Calculated properties

Q: What does DFT (r2SCAN) give for KCo2S2 (I4/mmm)?
A: The formation energy per atom is -0.74 eV atom⁻¹.

Task: estimate the DFT-PBEsol result for Ru6ZnGaSn4 (P6/mmm).
Answer: formation energy per atom 0.10 eV atom⁻¹

Q: What does DFT (LDA) give for GeAs4STe6 (#164)?
A: The formation energy per atom is -0.06 eV atom⁻¹.

Task: estimate the hybrid DFT (HSE06) result for BiNbO4 (C2/c).
Answer: formation energy per atom -2.18 eV atom⁻¹

Task: estimate the r2SCAN+rVV10 result for Ca3YTe4 (#65).
Answer: formation energy per atom -1.82 eV atom⁻¹

Q: What does PET-OMAD-S (machine-learned potential) give for SrSnSe2 (#8)?
A: The formation energy per atom is -1.26 eV atom⁻¹.

Q: What does DFT (r2SCAN) give for LaRhIrGe2 (#119)?
A: The formation energy per atom is -0.92 eV atom⁻¹.

Task: estimate the DFT (r2SCAN) result for GeVO4 (#141).
Answer: formation energy per atom -1.93 eV atom⁻¹

Task: estimate the r2SCAN+U result for CoPtF6 (#163).
Answer: formation energy per atom -1.87 eV atom⁻¹

Q: What does r2SCAN+rVV10 give for Na3LiU2Te6 (C2/m)?
A: The formation energy per atom is -1.11 eV atom⁻¹.

Q: What does vdW-DF-cx give for MgZn4S3Se2 (#160)?
A: The formation energy per atom is -0.91 eV atom⁻¹.

Q: What does DFT (r2SCAN) give for EuVO2(SeO3)2 (P-1)?
A: The formation energy per atom is -1.86 eV atom⁻¹.

Q: What does DFT (r2SCAN) give for CrNi14Ge (#123)?
A: The formation energy per atom is -0.03 eV atom⁻¹.

Q: What does DFT (r2SCAN) give for barium aluminate (#40)?
A: The formation energy per atom is -3.33 eV atom⁻¹.
When BaAl2O4 (P63) is measured, the formation enthalpy is -2324 kJ/mol (298 K, Kubaschewski's thermochemical tables).

Task: estimate the DFT (r2SCAN) result for Fe3Ni13 (Amm2).
Answer: formation energy per atom -0.02 eV atom⁻¹

Q: What does DFT (r2SCAN) give for Ca8Ga2Ge (#12)?
A: The formation energy per atom is -0.39 eV atom⁻¹.

Task: estimate the DFT (r2SCAN) result for TiPt3Al5 (Imm2).
Answer: formation energy per atom -0.93 eV atom⁻¹

Q: What does DFT (r2SCAN) give for ScAgGa2 (Fm-3m)?
A: The formation energy per atom is -0.30 eV atom⁻¹.

Q: What does DFT-PBEsol give for BaAgInGa2 (#44)?
A: The formation energy per atom is -0.40 eV atom⁻¹.

Task: estimate the r2SCAN+rVV10 result for TlAgBi2SnSe2S3 (#160).
Answer: formation energy per atom -0.41 eV atom⁻¹

Task: estimate the r2SCAN+rVV10 result for La2ZnBi4 (#115).
Answer: formation energy per atom -0.78 eV atom⁻¹

Task: estimate the DFT (r2SCAN) result for ScZrNiZn (#216).
Answer: formation energy per atom -0.32 eV atom⁻¹

Q: What does DFT (r2SCAN) give for NaMo6Se8 (#148)?
A: The formation energy per atom is -0.71 eV atom⁻¹.

Task: estimate the r2SCAN+rVV10 result for NaCuInAlTe4 (#82).
Answer: formation energy per atom -0.52 eV atom⁻¹

Q: What does rMS-RPBEl give for WV2Re2Al (#44) (1/1 superlattice) (remark: doubtful: it includes the strain energy of another functional's geometry)?
A: The formation energy per atom is -0.09 eV atom⁻¹.

Q: What does DFT (r2SCAN) give for Fe8Ge (I4/mmm)?
A: The formation energy per atom is 0.04 eV atom⁻¹.

Q: What does HSE06+D3 give for chromium tribromide (#148) (remark: D3 may have made this false)?
A: The formation energy per atom is -1.12 eV atom⁻¹.
In experiments on CrBr3 (R-3), the formation enthalpy is -432.6 kJ/mol (298.15 K).

Task: estimate the DFT-PBEsol result for Ag3PSe4 (#31).
Answer: formation energy per atom -0.07 eV atom⁻¹

Task: estimate the DFT (r2SCAN) result for Pd5Bi2 (Cccm).
Answer: formation energy per atom -0.23 eV atom⁻¹

Q: What does DFT (r2SCAN) give for Cu2HgGeSe3Te (Ama2)?
A: The formation energy per atom is -0.25 eV atom⁻¹.

Task: estimate the DFT (r2SCAN) result for Ba3Fe2PtO9 (#186).
Answer: formation energy per atom -2.08 eV atom⁻¹

Q: What does DFT (r2SCAN) give for ZnHfMoO6 (Pbcn)?
A: The formation energy per atom is -2.56 eV atom⁻¹.